Formula & Space group & Case & Functional & Remark & Result & lab value \\
\hline
B$_5$Ca$_2$ & C2/c & - & r²SCAN & - & bulk elastic modulus 95 GPa & - \\
PaTa2B3O12 & C2/c & (111) surface & r²SCAN & - & surface formation energy 0.7 J m⁻² & - \\
B$_3$Ga$_3$O$_{13}$Zn$_4$ & P$\bar{4}$3n & - & r²SCAN & - & mean atomic volume 11 A^3/atom & - \\
Al$_3$Au$_2$Sr$_2$ & C2/m & - & r²SCAN & - & C$_{abs}$/V of a small sphere in water (400–700 nm) 19 μm²/μm³; C$_{abs}$/V of a small sphere in water (700–1350 nm) 6.1 μm²/μm³ & - \\
HgSeSn & R3m & - & r²SCAN+rVV10 & - & exfoliation energy per unit area 15.5 meV Å⁻²; E$_{exf}$ per atom 63 meV/atom; exfoliation energy relative to a lower-energy bulk stacking 26.2 meV Å⁻²; vacuum level difference between the two sides of the monolayer 0.90 eV; monolayer thickness excluding van der Waals radii 4.96 Å & - \\
B$_2$O$_6$SnV & R$\bar{3}$ & - & HSE & - & calculated band gap E$_g$ 2.3 eV & - \\
AlNb$_2$Ru$_3$ & Cmmm & - & r²SCAN & - & reflectivity at 450 nm 58 %; reflectivity at 550 nm 56 %; reflectivity at 633 nm 52 %; reflectivity at 650 nm 52 % & - \\
Bi$_2$MgO$_6$Pd & P2$_1$/c & - & r²SCAN & - & square root of the per-axis mean-square displacement (MSD) of Bi at 298 K 0.076 Å; square root of the per-axis mean-square displacement (MSD) of Mg at 298 K 0.076 Å; square root of the per-axis mean-square displacement (MSD) of Pd at 298 K 0.056 Å; square root of the per-axis mean-square displacement (MSD) of O at 298 K 0.083 Å & - \\
HfNi3 & Pm-3m & - & r²SCAN & without LO-TO splitting & highest phonon wavenumber at q = 0 (without LO–TO splitting) 243 1/cm & - \\
RbNd2CuS4 & Cmcm & - & r²SCAN & - & electronic contribution to the dielectric constant 5.89; ε$_{ionic}$ 8.25; optical refractive index 2.43; Δn 0.248; electronic zero-frequency reflectivity R(0) 0.173; optical polarizability 30.0 Å³ per formula unit & - \\
wurtzite GaN & - & Li replacing Ga adjacent to an interstitial F atom (Li$_{Ga}$–F$_{i}$) & HSE & Li_Ga–F_i can rearrange into a lower defect; F_i can rearrange into a lower defect & binding energy (positive means attraction) for Fermi energy at mid-gap 0.79 eV; binding energy (positive means attraction) for Fermi energy at the conduction band edge -0.55 eV & - \\
As$_2$Mn$_2$Sr & I4/mmm & - & r²SCAN & - & largest spin magnetic moment in an atom-centered sphere 3.88 Bohr magnetons & As2Mn2Sr (trigonal CaAl2Si2-type, P-3m1): ordered moment = 3.6 μB (for Mn, neutron diffraction) \\
CuAl$_{0.5}$In$_{0.5}$S$_2$ & I$\bar{4}$2d & randomly mixed alloy & HSE & - & bandgap calculated with spin–orbit coupling (SOC) 1.92 eV; calculated bowing parameter b of the energy gap 0.96 eV & - \\
Li3HfV2Se6 & C2/m & - & r²SCAN & - & splitting between the top valence band and the next same-spin band 0.01 eV & - \\
chalcopyrite GeMgSb$_2$ & - & (116) face & r²SCAN+rVV10 & - & surface formation energy 0.6 J m⁻² & - \\
GePdS$_3$ & C2/m & - & r²SCAN+rVV10 & - & square root of the per-axis mean-square displacement (MSD) of Pd at 0 K 0.040 Å; square root of the per-axis mean-square displacement (MSD) of Ge at 0 K 0.043 Å; square root of the per-axis mean-square displacement (MSD) of S at 0 K 0.053 Å & - \\